{"compound": "monoclinic AuIn2PuO8 (gold indium plutonium oxide)", "space_group": "C2/m, #12", "method": "r2SCAN+U", "mean atoms-in-molecules (AIM) basin volume for Au [Å³]": 17.0, "mean atoms-in-molecules (AIM) basin volume for In [Å³]": 12.2, "mean atoms-in-molecules (AIM) basin volume for Pu [Å³]": 13.0, "mean atoms-in-molecules (AIM) basin volume for O [Å³]": 13.3}
{"compound": "Y4ZrRuRhN", "space_group": "C2", "method": "PBEsol", "electrical resistivity at 300 K [micro-ohm cm]": 165}
{"compound": "rhombohedral zinc metasilicate", "space_group": "R32, #155", "method": "PET-OMAD-S (machine-learned potential)", "wavenumber of the lowest-lying optical phonon at the Brillouin zone centre (negative if imaginary) [1/cm]": 82.28, "directionally averaged lattice thermal conductivity κ_L at 300 K [W m⁻¹ K⁻¹]": 5.663, "300 K lattice thermal conductivity (LTC) transverse to the c axis [W m⁻¹ K⁻¹]": 4.782, "κ_L along the c axis at 300 K [W m⁻¹ K⁻¹]": 7.425, "average κ_L at 300 K (isotopically pure) [W m⁻¹ K⁻¹]": 5.730}
{"compound": "C6H20FeN14O8", "space_group": "P-1", "method": "r2SCAN+rVV10", "formation energy [eV/atom]": -0.4}
{"compound": "monoclinic tungsten(VI) dioxydibromide", "space_group": "Cc, #9", "method": "r2SCAN with spin–orbit coupling", "VB spin splitting [meV]": 13, "α (VB spin splitting) [eV Å]": 0.15, "spin-orbit-induced spin splitting in the conduction band [meV]": 44, "conduction band spin splitting parameter α_c [eV Å]": 0.50}
{"compound": "hexagonal TiNbAlC (titanium niobium aluminum carbide)", "space_group": "P-6m2, #187", "method": "r2SCAN", "imaginary dielectric function ε_2 (interband only) at 0.5 eV": 32, "imaginary dielectric function ε_2 (interband only) at 0.75 eV": 36, "imaginary dielectric function ε_2 (interband only) at 1 eV": 33, "imaginary dielectric function ε_2 (interband only) at 1.25 eV": 30, "imaginary dielectric function ε_2 (interband only) at 1.5 eV": 22, "imaginary dielectric function ε_2 (interband only) at 2 eV": 15}
{"compound": "monoclinic lanthanum dititanate", "system": "electron carriers", "method": "r2SCAN with spin–orbit coupling", "Seebeck coefficient S at T = 600 K and doping concentration 1e+18 cm⁻³ [μV K⁻¹]": -680, "Seebeck coefficient S at T = 600 K and doping concentration 1e+19 cm⁻³ [μV K⁻¹]": -483, "Seebeck coefficient S at T = 600 K and doping concentration 1e+20 cm⁻³ [μV K⁻¹]": -288, "Seebeck coefficient S at T = 600 K and doping concentration 1e+21 cm⁻³ [μV K⁻¹]": -123}
{"compound": "tetragonal Na2BaNp2O7 (sodium barium neptunium oxide)", "space_group": "I4/mmm, #139", "method": "HSE06", "calculated smallest direct gap [eV]": 2.97}
{"compound": "Fddd RuAl2(001) with a Fm-3m CaS(100) overlayer", "method": "r2SCAN+rVV10 with HSE06 band edges", "valence band offset of CaS with respect to RuAl2 [eV]": -2.81, "conduction band offset of CaS with respect to RuAl2 [eV]": -0.00435}
{"compound": "filled skutterudite Fe4SrSb12", "system": "non-spin-polarized", "method": "r2SCAN", "incompressibility [GPa]": 92, "experiment": "Fe4SrSb12 (filled skutterudite, Im-3): bulk modulus = 91 GPa (300 K, high-pressure synchrotron powder XRD)"}
{"compound": "P21/c Sr2B2O5(101) on Pnma YAlO3(001), fit 3", "method": "r2SCAN+rVV10", "W_sep [J/m2]": 1.21, "d_min (film–substrate) [Å]": 1.52, "dipole potential step across the interface [eV]": -3.56}
{"compound": "CaO2", "space_group": "Pna21", "system": "-3% biaxial strain in the (001) plane", "method": "r2SCAN+D3(BJ)-ATM", "calculated bandgap [eV]": 4.2}
{"compound": "Ir3Pt gate on HfSiO4", "method": "r2SCAN", "remark": "a learned potential made the glass; this method failed a lab check: effective work function on HfO₂", "effective metal work function [eV]": 5.373}
{"compound": "orthorhombic AgLaSrTe2Se", "space_group": "Cmcm, #63", "method": "r2SCAN+rVV10", "rms displacement of Ag along the a axis at 298 K [Å]": 0.135, "r.m.s. amplitude of vibration of silver parallel to the b axis at 298 K [Å]": 0.128, "298 K rms displacement ⟨u_c²⟩^(1/2) of silver atoms [Å]": 0.121, "rms displacement of Sr along the a axis at 298 K [Å]": 0.106, "r.m.s. amplitude of vibration of strontium parallel to the b axis at 298 K [Å]": 0.117, "298 K rms displacement ⟨u_c²⟩^(1/2) of strontium atoms [Å]": 0.147}
{"compound": "rhombohedral Sr2AgSi (strontium silver silicide)", "space_group": "R3m, #160", "method": "r2SCAN+rVV10", "m(Si) [μB]": 0.06}
{"compound": "orthorhombic Hf2BC", "space_group": "Cmcm, #63", "method": "r2SCAN", "principal component of the electric field gradient at the boron site [×10²¹ V/m²]": -0.67, "B quadrupolar asymmetry parameter η_Q": 0.10, "unsigned quadrupole coupling constant (QCC) of B [MHz]": 0.661, "highest nuclear quadrupole resonance frequency of boron [MHz]": 0.331, "principal component of the electric field gradient at the carbon site [×10²¹ V/m²]": -0.86, "C quadrupolar asymmetry parameter η_Q": 0.11}
{"compound": "tetragonal Nb3Te2 (niobium telluride)", "space_group": "I4/mmm, #139", "method": "optB86b-vdW", "formation energy [eV/atom]": -0.3}
{"compound": "hexagonal ZrZnAl intermetallic", "space_group": "P6_3/mmc, #194", "method": "r2SCAN", "closest Zn–Al contact distance [Å]": 2.50, "closest Zr–Zn contact distance [Å]": 2.97}
{"compound": "trigonal Al2V3S6 (aluminum vanadium sulfide)", "space_group": "P-31c, #163", "method": "r2SCAN", "site magnetic moment (max.) [μB]": 2.30, "μ_0M_s [T]": 0.00, "energy of the lowest non-ferromagnetic order relative to the ferromagnetic state [meV per magnetic atom]": -170}
{"compound": "tetragonal IrAcAsO", "space_group": "P4/nmm, #129", "method": "r2SCAN", "average QTAIM charge of Ac [e]": 2.12, "average QTAIM charge of Ir [e]": -0.48, "average QTAIM charge of As [e]": -0.21, "average QTAIM charge of O [e]": -1.44}
{"compound": "tetragonal Mg2TiCd intermetallic", "space_group": "P4/mmm, #123", "method": "LDA", "remark": "not the ground state; doubtful", "mean atomic volume [Å³/atom]": 19}
{"compound": "orthorhombic Hg2SnSe2Te", "space_group": "Imm2, #44", "method": "PBEsol", "wavenumber of the lowest-lying optical phonon at the Brillouin zone centre (negative if imaginary) [1/cm]": 26.34}
{"compound": "C6H8N4O6S2", "space_group": "C2/c", "method": "HSE06", "calculated smallest direct gap [eV]": 4.84, "calculated E_gap with SO coupling [eV]": 4.82}
{"compound": "Bi(0001)/VC(110) (rock salt structure)", "method": "r2SCAN+rVV10", "interfacial separation [Å]": 2.32}
{"compound": "ullmannite-type IrBiS", "system": "at 600 kelvin", "method": "r2SCAN", "lattice contribution to the thermal conductivity [W m⁻¹ K⁻¹]": 7.4, "k_L (no isotope scattering) [W m⁻¹ K⁻¹]": 7.5, "lattice thermal conductivity of a polycrystal with 100 nm grains [W m⁻¹ K⁻¹]": 4.5, "thermal diffusivity α (lattice only) [mm²/s]": 3.6, "constant-volume volumetric heat capacity ρc_v [MJ/(m³ K)]": 2.06, "heat-capacity-weighted anharmonic linewidth (% of frequency)": 0.78}
{"compound": "hexagonal Y3PdZn3Si2 (yttrium palladium zinc silicide)", "space_group": "P-62m, #189", "method": "vdW-DF-cx", "remark": "doubtful: it includes the strain energy of another functional's geometry", "formation energy [eV/atom]": -0.7}
{"compound": "rhombohedral LaCaPTe", "space_group": "R3m, #160", "system": "(11-20) face, 6.5 Å slab", "method": "HSE12", "calculated min. direct gap [eV]": 1.411}
{"compound": "orthorhombic germanium(II) sulfide", "space_group": "Pnma, #62", "method": "r2SCAN+rVV10", "remark": "without LO-TO splitting", "highest-frequency Γ mode without LO–TO splitting [1/cm]": 338}
{"compound": "orthorhombic Ag2Au4Ga intermetallic", "space_group": "Cmmm, #65", "method": "r2SCAN", "reflectivity (450 nm) [%]": 60, "reflectivity (550 nm) [%]": 66, "reflectivity (633 nm) [%]": 67, "reflectivity (650 nm) [%]": 71}
{"compound": "SbF5", "space_group": "C2/c", "system": "(510) surface, ending in F (out of 5 F) over 2 F (out of 5 F), 3 F (out of 5 F), 2 Sb, 4 F (out of 5 F) and 5 F, from the bulk band edges", "method": "r2SCAN+rVV10", "VBM depth below vacuum [eV]": 11.0}
{"compound": "NiAs-type niobium(II) sulfide", "method": "r2SCAN+SOC", "average DOS within approximately ±0.2 eV of the Fermi level [states/eV per atom]": 0.661}
{"compound": "orthorhombic Nb2Ru3IrCo2 intermetallic", "space_group": "Pmm2, #25", "method": "r2SCAN", "mean atomic volume [Å³/atom]": 14}